DFT results

Nb7B6C3 in #65 was studied in PBEsol, where its direction-averaged CLTE (PBEsol, full QHA, T = 300 K) equals 5.4 10⁻⁶/K, its fraction of the positive thermal expansion canceled by negative-Grüneisen modes at 300 K (PBEsol) equals 0.0 % and its PBEsol thermal pressure slope ΔPth/ΔT in the range 300–1000 K equals 5.86 MPa/K. Within PBE, Pt2Ga in #62 is found to have a volume per atom of 15 Å³ per atom. In the lab, Pt2Ga (Pmma) shows a volume of 14.74 Å³/atom (diffraction). Within GLLB-SC, GaSiSe in #166 is found to have a calculated GLLB-SC direct–fundamental gap difference of 0.00 eV. Within PBE, Y4Pt7Al6 in #229 is found to have a volumetric mass density of 10.10 g/cc, a cohesive energy (E_coh) of 5.60 eV per atom and a Fermi-level density of states of 0.47 per eV per atom. CsSnI2Cl in Pnma was studied in r²SCAN+rVV10, where its volume per atom equals 40 Å³ per atom. Ta4SiP in #124 was studied in PBEsol, where its magnetization M equals 0.0 μ_B/atom. PbNb(BF4)F6 in #1 was studied in r²SCAN+rVV10, where its formation energy from the elements equals -3.1 eV per atom. ScMn3FeIr5 in #109 was studied in r2SCAN, where its volumetric mass density equals 14.36 g/cc, its formation energy ΔEcp relative to the most competing phases equals 90 meV per atom, its cohesive energy (E_coh) equals 5.86 eV per atom and its Fermi-level density of states equals 0.62 per eV per atom. Within PBE, CaHo5IO12 in #1 (remark: 4f moments left out) is found to have a magnetization M of 0.0 μ_B/atom. K2Cd(SeO4)2·2H2O in P-1 was studied in r²SCAN+rVV10, where its maximum Brillouin figure of merit n⁷p²/(ρv) equals 124.9 10⁻⁹ m² s/kg, its pressure derivative of the average refractive index (dn/dP) equals 12.18 10⁻³ per GPa, its highest photoelastic stress coefficient equals 6.86 per TPa and its maximum M2 (longitudinal acoustic mode) equals 5.90 10⁻¹⁵ s³/kg. CsLiSe in P213 was studied in r2SCAN, where its volumetric mass density equals 3.99 g/cc, its formation energy ΔEcp relative to the most competing phases equals 36 meV per atom and its cohesive energy (E_coh) equals 2.94 eV per atom. Cs2MoO4 in #186 was studied in PBE, where its magnetization M equals 0.0 μ_B/atom. Within r²SCAN, of the electrons alone, at long wavelengths, Na5LuW4O16 in #88 is found to have a RI of 1.748 and a birefringence Δn of 0.017. BeGeN2 in #26 was studied in r²SCAN, with polar phonons by Feynman's polaron, where its effective mass of the large electron polaron equals 0.339 mₑ and its hole large-polaron effective mass equals 1.341 mₑ. Within LDA, Pb4Te3S in Pm-3m (remark: doubtful: the cell and its end members may not have kept one structure) is found to have an E_mix (ref. PbTe and PbS, both Fm-3m) of 59.97 meV per atom. LiMoRh6 in P-6m2 was studied in r2SCAN, where its volume per atom equals 14 Å³ per atom.